First-principles data

[r²SCAN+rVV10] amorphous (Al2O3)0.25(HfO2)0.375(SiO2)0.375 (remark: a learned potential made the glass): density = 4.90 g/cm³
[r²SCAN+rVV10] P-6m2 NbN(10-10) on Pnma PtSi(100): work of separation = 2.01 J/m², shortest distance across = 1.73 Å, contact potential = 0.43 eV
[r2SCAN] NiCr5S8 (space group P2/m), at 600 K: cubic forces at classical thermal displacements percent of harmonic = 23, four phonon percent of heat carrying phonons scattering = 10, tunnelling percent of conductivity = 12
[HSE06] LiSi2N3 (space group Cmc2_1, orthorhombic), silicon interstitial: transition level above valence band (+3/+2) = 2.19 eV, transition level below conduction band (+3/+2) = 4.32 eV, transition level above valence band (+2/+1) = 3.04 eV, transition level below conduction band (+2/+1) = 3.47 eV
[r²SCAN+U] Zn3Fe4Mo6O24 (space group P-1): electrons per atom (filled shells, O 2p) = 4.9, band centre from the valence band top (filled shells, O 2p) = -4.90 eV
[r2SCAN] V10Ge6C (space group P-31m, trigonal): magnetic moment = 0.07 μB per atom
[r²SCAN + SOC] ThLiKTe3 (space group Cmcm, orthorhombic): valence spin splitting = 0.00 meV, valence spin splitting coefficient α = 0.00 eV Å, conduction spin splitting = 0.00 meV, conduction spin splitting coefficient α = 0.00 eV Å
[r²SCAN + SOC] AgBiTe2 (space group R-3m), holes (remark: The undoped crystal's own electrons and holes change the coefficient by 10 μV/K or more up to 10²⁰ per cm³ at 300 K, up to 10²⁰ at 600 K and up to 10²¹ at 900 K, and the second set's often at heavier doping and lower temperature too. Those values hang on the overlap, and on giving electrons and holes the same relaxation time. r2SCAN can close a real gap. HSE06 gives these bands a gap of 0.15 eV): Seebeck coefficient at 300 K (doping 1e+18 per cm³) = 23 μV/K, Seebeck coefficient at 300 K (doping 1e+19 per cm³) = 47 μV/K, Seebeck coefficient at 300 K (doping 1e+20 per cm³) = 143 μV/K, Seebeck coefficient at 300 K (doping 1e+21 per cm³) = 57 μV/K
[r²SCAN+rVV10] RbBaAsS4 (space group P21/m): mean Bader basin volume (Rb) = 28.8 Å³, mean Bader basin volume (Ba) = 26.4 Å³, mean Bader basin volume (As) = 13.9 Å³, mean Bader basin volume (S) = 33.4 Å³
[r2SCAN] AuPdF5 (space group P-1, triclinic): magnetic moment = 0.00 μB per atom
[r²SCAN+rVV10] TcSn7Cd8Cu16Te24Se8 (space group Cm, monoclinic): bulk modulus = 55 GPa
[r²SCAN+rVV10] UTlK2Te4 (space group P2/m, monoclinic): states at Fermi level with spin-orbit coupling = 0.52 per eV per atom
[WC] AgCuAl (space group P-3m1), on the lattice of PtCuAl: calculated band gap = 0.00 eV
[PBEsol] Cu2AgAl (space group P4mm, tetragonal): formation energy = -0.08 eV per atom
[PET-MAD-S 1.6 (machine-learned potential)] PtTiGe (space group P-62m, hexagonal): volume = 15.8 Å³ per atom
[r2SCAN] YScW2N6 (space group C2/c), at 600 K: lattice thermal conductivity = 4.0 W/(m K), isotopically pure lattice thermal conductivity = 4.0 W/(m K), lattice thermal conductivity in 100 nm grains = 2.9 W/(m K), lattice thermal diffusivity = 1.6 mm²/s, isochoric heat capacity = 2.50 MJ/(m³ K), heat capacity weighted anharmonic linewidth percent of frequency = 3.6
[r2SCAN] monoclinic Ga2S3 (space group Cc, monoclinic), (001) biaxial strain, ε = +2.4%: lowest optical phonon at the zone centre (negative if imaginary) = 74.43 cm⁻¹, mean electronic relative permittivity = 5.321, long-wavelength refractive index (mean over directions) = 2.307; vs lab value: unstrained Ga2S3 (γ, F-43m): electronic permittivity 5.8 (298 K, infrared reflectivity)
[r²SCAN+rVV10] NiCe2SiI2 (space group P3m1, trigonal): layer net moment = 2 μB per formula unit, layer thickness between outermost nuclei = 8.10 Å, layer strain when freed = 0.0 %, layer spacing in the crystal = 11.50 Å, shortest contact between layers = 4.18 Å
[r2SCAN] AlScO3 (space group Pbcn, orthorhombic): bulk modulus = 148 GPa; vs lab value: AlScO3 (Pnma): bulk modulus 218 GPa (isothermal equation of state from diffraction to 5.2 GPa)
[r²SCAN+rVV10] ScBiSe3 (space group R3m, rhombohedral): mean phonon frequency (Bi) = 80 cm-1, mean phonon frequency (Sc) = 194 cm-1, mean phonon frequency (Se) = 132 cm-1
[r²SCAN+DMFT at 600 K with a fixed double counting, paramagnetic] Sn2MnTi6 (space group P-62m, hexagonal), double counting: fixed, bands: r2scan, kelvin: 600: paramagnet's gap by DMFT = 0.0 eV, mass enhancement by DMFT = 1.22, lasting local moment by DMFT = 0.16 μB, instantaneous local moment by DMFT = 1.89 μB
[r2SCAN] ordered Cd0.5Zn0.5O (space group Pna2_1, orthorhombic): density = 6.29 g/cm³, energy above competing phases = 41 meV/atom, cohesive energy = 3.46 eV/atom
[r2SCAN] Y2CaO4 (space group Fd-3m, cubic), (111) surface, outermost layer a half-occupied layer of Y, subsurface Ca: outer atoms move out from slab middle (Y) = -0.10 Å
[r²SCAN+rVV10] ordered SnTe0.5S1.5 (space group C2/m, monoclinic): energy above hull = 40 meV/atom, cohesive energy = 3.51 eV/atom, density = 4.97 g/cm³, formation energy with spin-orbit coupling = -0.395 eV/atom